{"formula": "BeGaHf", "sg": "P6_3/mmc, no. 194", "xc": "r2SCAN", "mass per unit volume [g/cm³]": 9.64, "decomposition energy (negative if stable) [meV per atom]": -10, "crystal binding energy relative to isolated atoms [eV per atom]": 4.81, "DOS at the Fermi level [per eV per atom]": 0.28}
{"formula": "CrHfN2W2", "sg": "P4mm, no. 99", "case": "(110) face, 4.3 Å film", "xc": "PET-OMat-S (machine-learned potential)", "specific surface energy [J/m^2]": 1.72}
{"formula": "TiNiSi", "sg": "F-43m", "case": "+2.4% uniaxial strain along [001], other dimensions held", "xc": "LDA", "remark": "doubtful", "electron band mass [m_0]": 0.91}
{"formula": "CsVCl6", "sg": "R-3m", "case": "gap: HSE06, wavelength: 577, thickness: 500", "xc": "r2SCAN+rVV10 with independent particles and HSE06's gap, where absorption reaches 1 per μm", "remark": "by direct transitions alone, 0.21 eV above the indirect gap", "threshold energy hν for an absorption coefficient of 1 per micron [eV]": 1.82}
{"formula": "BiSbSe3", "sg": "R3m", "case": "sheet, 1 layer", "xc": "PBE+D3(BJ)", "energy of cleavage [J/m^2]": 0.41}
{"formula": "L21 InNi2Zr", "xc": "PBEsol", "D(E) averaged from about 0.2 eV below to about 0.2 eV above EF [states/eV per atom]": 0.801, "average band velocity magnitude at EF [10⁵ m/s]": 3.372, "G_VRH [GPa]": 60.52, "E_Hill [GPa]": 160.9, "elastic constant C11 [GPa]": 212.5, "elastic constant C12 [GPa]": 129.0}
{"formula": "Br6CsFr2Y", "sg": "I4/m, no. 87", "xc": "r2SCAN+rVV10", "average volume per atom [Å³/atom]": 43.5}
{"formula": "Li2BiO2(OH)", "sg": "P21/m", "xc": "r2SCAN+D4", "magnetic moment per atom [μ_B/atom]": 0.00}
{"formula": "Ca2HfN4Ta", "sg": "R-3m, no. 166", "xc": "isotropic Eliashberg theory in PBEsol", "superconducting critical temperature Tc from the isotropic Eliashberg equations [K]": 9.4}
{"formula": "zinc-blende AlAs", "sg": "F-43m", "xc": "LAK", "average volume per atom [Å³/atom]": 23.5, "experiment": "volume 22.67 Å³/atom (diffraction)"}
{"formula": "LiMg2SbTe", "sg": "P3m1, no. 156", "xc": "r2SCAN+rVV10", "E_form [eV per atom]": -0.77}
{"formula": "Hf2Pd2Zn", "sg": "P4/mbm, no. 127", "xc": "PBE", "magnetic moment per atom [μ_B/atom]": 0.00}
{"formula": "NiO6Sr2Ta", "sg": "C2/c, no. 15", "case": "u: 12.0, double counting: following, kelvin: 600", "xc": "PBEsol+DMFT at 600 K with U = 12 eV, paramagnetic", "Eg (DMFT, paramagnetic) [eV]": 0.0, "largest long-lived local moment along one axis in paramagnetic DMFT [μB]": 1.0, "maximum DMFT instantaneous local moment √⟨m_z²⟩ [μB]": 1.40}
{"formula": "Na2Te", "sg": "Fm-3m", "case": "at 3 GPa", "xc": "PW91", "calculated Eg [eV]": 2.38}
{"formula": "KZnAs", "sg": "P63/mmc", "case": "on the lattice of KZnSb", "xc": "HSE06", "calculated Eg^dir [eV]": 0.323}
{"formula": "CHfN2Nb2", "sg": "P-3m1, no. 164", "case": "Ta_Hf, 1 in 4", "xc": "PBE", "D(E) averaged from about 0.4 eV below to about 0.4 eV above EF [states/eV per atom]": 0.377}
{"formula": "GeO4Si", "sg": "Cmmm, no. 65", "case": "+3% uniaxial strain along [010], other dimensions held", "xc": "GW (G₀W₀@PBEsol)", "calculated Eg^dir [eV]": 4.639}
{"formula": "CsNaLi3Cl5", "sg": "Pm", "xc": "r2SCAN", "magnetic moment per atom [μ_B/atom]": 0.00}
{"formula": "AuBiLu", "sg": "P6_3/mmc, no. 194", "xc": "r2SCAN", "E_form [eV per atom]": -0.64}
{"formula": "strontium gallium sulfide (SrGa2S4)", "sg": "I-4, no. 82", "xc": "vdW-DF3-opt2", "mass per unit volume [g/cm³]": 3.54, "decomposition energy (negative if stable) [meV per atom]": 58}
{"formula": "Nb4SiSn2Zr", "sg": "I4/mcm, no. 140", "xc": "PBEsol", "average volume per atom [Å³/atom]": 18.2}
{"formula": "CsPbClF2", "sg": "P4mm", "xc": "r2SCAN+rVV10", "mass per unit volume [g/cm³]": 5.06, "decomposition energy (negative if stable) [meV per atom]": 77, "crystal binding energy relative to isolated atoms [eV per atom]": 3.81}
{"formula": "Ba2CdCu2S4", "sg": "P-4m2, no. 115", "xc": "r2SCAN", "mass per unit volume [g/cm³]": 5.31, "crystal binding energy relative to isolated atoms [eV per atom]": 4.04}
{"formula": "Al2BP3", "sg": "P3m1, no. 156", "case": "-0.8% biaxial strain in the (0001) plane", "xc": "PET-OMat-S (machine-learned potential)", "directionally averaged lattice thermal conductivity κL at 300 K [W/m-K]": 32.64, "lattice contribution to the thermal conductivity normal to the c axis at 300 K [W/m-K]": 32.10, "lattice contribution to the c-axis thermal conductivity at 300 K [W/m-K]": 33.73, "isotropic average of the lattice thermal conductivity tensor at 300 K in the absence of isotopic disorder [W/m-K]": 32.77}